First-principles data

CaNbSi2O7 (space group C2), at 300 kelvin | DFT (r2SCAN) | lattice thermal conductivity 4.0 W/(m K) | isotopically pure lattice thermal conductivity 4.0 W/(m K) | lattice thermal conductivity in 100 nm grains 3.2 W/(m K) | lattice thermal diffusivity 1.7 mm²/s | isochoric heat capacity 2.31 MJ/(m³ K) | heat capacity weighted anharmonic linewidth percent of frequency 2.5
ordered In0.2Ga0.8Sb (space group R3m), at 300 kelvin | r2SCAN+rVV10 | lattice thermal conductivity 15 W/(m K) | isotopically pure lattice thermal conductivity 15 W/(m K) | lattice thermal conductivity in 100 nm grains 6.2 W/(m K) | lattice thermal diffusivity 11 mm²/s | isochoric heat capacity 1.33 MJ/(m³ K) | heat capacity weighted anharmonic linewidth percent of frequency 0.62; vs expt.: In0.2Ga0.8Sb (alloy, F-43m): thermal conductivity 0.068 W/(cm K) (polycrystal, 300 K)
ordered W0.75Mo0.25SeS (space group P-6m2), at 600 kelvin | r2SCAN+rVV10 | lattice thermal conductivity 31 W/(m K) | isotopically pure lattice thermal conductivity 34 W/(m K) | lattice thermal conductivity in 100 nm grains 15 W/(m K) | lattice thermal diffusivity 15 mm²/s | isochoric heat capacity 2.08 MJ/(m³ K) | heat capacity weighted anharmonic linewidth percent of frequency 0.45
potassium sodalite (K4Al3Si3O12Cl), at 300 kelvin | DFT (r2SCAN) | lattice thermal conductivity 2.3 W/(m K) | isotopically pure lattice thermal conductivity 2.3 W/(m K) | lattice thermal conductivity in 100 nm grains 1.8 W/(m K) | lattice thermal diffusivity 1.4 mm²/s | isochoric heat capacity 1.67 MJ/(m³ K) | heat capacity weighted anharmonic linewidth percent of frequency 2.9
In2SnO5 (space group Cmcm), at 600 kelvin | DFT (r2SCAN) | lattice thermal conductivity 4.1 W/(m K) | isotopically pure lattice thermal conductivity 4.1 W/(m K) | lattice thermal conductivity in 100 nm grains 3.1 W/(m K) | lattice thermal diffusivity 1.5 mm²/s | isochoric heat capacity 2.73 MJ/(m³ K) | heat capacity weighted anharmonic linewidth percent of frequency 6.1
strontianite (SrCO3) (space group Pnma), at 300 kelvin | DFT (r2SCAN) | lattice thermal conductivity (a) 3.5 W/(m K) | lattice thermal conductivity (b) 3.5 W/(m K) | lattice thermal conductivity (c) 3.5 W/(m K); vs expt.: thermal conductivity 1.34 W/(m K) (polycrystal, 99% dense, 304 K, steady state)
C40 CrSi2, at 300 kelvin | DFT (r2SCAN) | lattice thermal conductivity (a) 25 W/(m K) | lattice thermal conductivity (b) 25 W/(m K) | lattice thermal conductivity (c) 34 W/(m K); vs expt.: thermal conductivity 10.5 W/(m K) (single crystal, in the basal plane, 300 K, less the electrons' part), thermal conductivity 14.5 W/(m K) (single crystal, along c, 300 K, less the electrons' part)
ZnAl2S4 (space group I-4), at 600 K | DFT (r2SCAN) | lattice thermal conductivity (a) 6.2 W/(m K) | lattice thermal conductivity (b) 6.2 W/(m K) | lattice thermal conductivity (c) 7.0 W/(m K)
WMoSe2S2 (space group P3m1), at 600 K | r2SCAN+rVV10 | lattice thermal conductivity (a) 40 W/(m K) | lattice thermal conductivity (b) 40 W/(m K) | lattice thermal conductivity (c) 0.49 W/(m K)
CrSbSe4 (space group C2/m), at 300 kelvin | r2SCAN+rVV10 (remark: metallic, and in good metals electrons carry most of the heat; the lattice part leaves out scattering by electrons, so may be too high) | lattice thermal conductivity 12 W/(m K) | isotopically pure lattice thermal conductivity 12 W/(m K) | lattice thermal conductivity in 100 nm grains 6.2 W/(m K) | lattice thermal diffusivity 7.0 mm²/s | isochoric heat capacity 1.64 MJ/(m³ K) | heat capacity weighted anharmonic linewidth percent of frequency 0.77
FeTiF6 (space group P-1), at 300 kelvin | r2SCAN+U | lattice thermal conductivity 2.8 W/(m K) | isotopically pure lattice thermal conductivity 2.8 W/(m K) | lattice thermal conductivity in 100 nm grains 2.6 W/(m K) | lattice thermal diffusivity 1.1 mm²/s | isochoric heat capacity 2.57 MJ/(m³ K) | heat capacity weighted anharmonic linewidth percent of frequency 4.9
HfSnS3 (space group Pnma), at 300 kelvin | r2SCAN+rVV10 | lattice thermal conductivity (a) 0.98 W/(m K) | lattice thermal conductivity (b) 4.5 W/(m K) | lattice thermal conductivity (c) 0.73 W/(m K)